Calculated properties

HSE06 predicts that a neutral Zn interstitial in Zn6S5Se (space group C222) (24-atom cell) has a maximum host-atom displacement of 1.263 Å.
r²SCAN gives Ca₂Cs₂Si₃O₉ (space group Pc, No. 7) an average net Bader charge per Cs atom of 0.86 e, an average net Bader charge per Ca atom of 1.62 e, an average net Bader charge per Si atom of 3.32 e and an average net Bader charge per O atom of -1.66 e.
r²SCAN predicts that TlEr (space group Pm3̄m, No. 221) has a Fermi-level density of states g(EF) in the presence of SOC of 0.73 per eV per atom.
r²SCAN+U+rVV10 predicts that Co₅NiMgO₁₂ (space group P1, No. 1) has an effective mass of electrons at an angle of 20° to the crystallographic b axis of 8.4 m₀ and an effective electron mass at 11° to the [11̄0] direction of 16 m₀.
PET-OMAD-S (machine-learned potential) predicts that InV₃N (space group Pm3̄m, No. 221) (remark: without LO-TO splitting) has a highest Γ-point phonon frequency of 655 1/cm.
r²SCAN predicts that GaPtSi (space group F4̄3m, No. 216) has an absorption cross section per particle volume (C_abs/V) for a small sphere immersed in water, 400 to 700 nm of 25 μm²/μm³ and an absorption cross section per particle volume (C_abs/V) for a small sphere immersed in water, 700 to 1350 nm of 4.8 μm²/μm³.
MACE-MPA-0 (machine-learned potential) gives Hg₃Ni₂Y₃ (space group P6̄2m, No. 189) a Voigt–Reuss–Hill shear modulus of 27.63 GPa, a VRH Young's modulus of 73.01 GPa, a C11 of 106.2 GPa, a C12 of 54.29 GPa, a C13 of 48.73 GPa and a C33 of 97.07 GPa.
Boltzmann equation in r²SCAN gives AlLaTeO₆ (space group P312, No. 149) (temperature: 300) an average lattice thermal conductivity at 300 K from the Boltzmann transport equation with r2SCAN of 8.30 W m⁻¹ K⁻¹, a lattice thermal conductivity along the least conductive direction at 300 K (BTE, r2SCAN) of 7.26 W m⁻¹ K⁻¹, a ratio of κL in the most conductive direction to that in the least conductive at 300 K (Boltzmann transport, r²SCAN) of 1.21, an average phonon broadening relative to mode frequency at 300 K from the BTE with the r2SCAN functional of 1.13 % and a relative coherence contribution to the lattice thermal conductivity at 300 K (BTE, r2SCAN) of 2.22 %.
PBE0 predicts that a Hf–B defect pair (Hf_Si–B_Si) in low quartz (silicon(IV) oxide) (remark: the host may rearrange around B_Si–Hf_Si(+1)) has a complex binding energy (B_Si⁺¹ + Hf_Si⁰ ⇌ (B_Si-Hf_Si)⁺¹, positive means attraction) of 0.53 eV.
B1WC gives MgN₆ (magnesium diazide) (space group Fddd, No. 70) a calculated band gap of 5.55 eV.
HSE06 with spin–orbit coupling predicts that Au₂Ba₄AsP (space group P2/m, No. 10) has an intrinsic electrical conductivity in the most conductive direction divided by the relaxation time at 600 K of 0.0020 ×10¹⁸ per Ω m s, an intrinsic electrical conductivity in the most conductive direction divided by the relaxation time at 900 K of 0.079 ×10¹⁸ per Ω m s, a second-largest principal value of intrinsic σ/τ at 600 K of 0.0015 ×10¹⁸ per Ω m s, a second-largest principal value of intrinsic σ/τ at 900 K of 0.060 ×10¹⁸ per Ω m s, a σ/τ (no doping, third principal direction, T = 600 K) of 0.0015 ×10¹⁸ per Ω m s and a σ/τ (no doping, third principal direction, T = 900 K) of 0.060 ×10¹⁸ per Ω m s.
r²SCAN gives ZnNi₄Y₂Si₃ (space group P4̄m2, No. 115) (remark: metallic, and in good metals electrons carry most of the heat) a bulk-to-shear modulus ratio of 2.42, a longitudinal speed of sound of 5.94 km/s, a speed of sound (transverse waves) of 3.07 km/s, an average sound speed v_avg of 3.43 km/s, a Debye temperature of 415 K and a lower limit of lattice thermal conductivity of 1.1 W m⁻¹ K⁻¹.
r²SCAN gives YbCeS₃ (space group Cmcm, No. 63) a bulk resistivity times mean free path along the axis where the product is largest of 246 ×10⁻¹⁶ Ω m².
r²SCAN predicts that ZnH₂Se₂O₈ (space group P2₁/c, No. 14) has a Vzz(Zn) of 2.23 ×10²¹ V/m², a Zn-site field-gradient asymmetry parameter of 0.39, a modulus of the zinc nuclear quadrupole coupling e²Qq/h of 6.57 MHz, a maximum zinc nuclear quadrupole resonance (NQR) frequency of 1.92 MHz, a Vzz(H) of 2.81 ×10²¹ V/m² and a H-site field-gradient asymmetry parameter of 0.20.
r²SCAN gives AuZr₄C₂As (space group P6̄m2, No. 187) an interband ε2 averaged over 800–2500 nm of 40.
r²SCAN+rVV10 predicts that spinel V₂MgO₄ (space group Fd3̄m, No. 227) (remark: not the ground state) has an atomic volume of 10.5 Å³ per atom. In experiments on it, the volume is 10.66 Å³/atom (diffraction).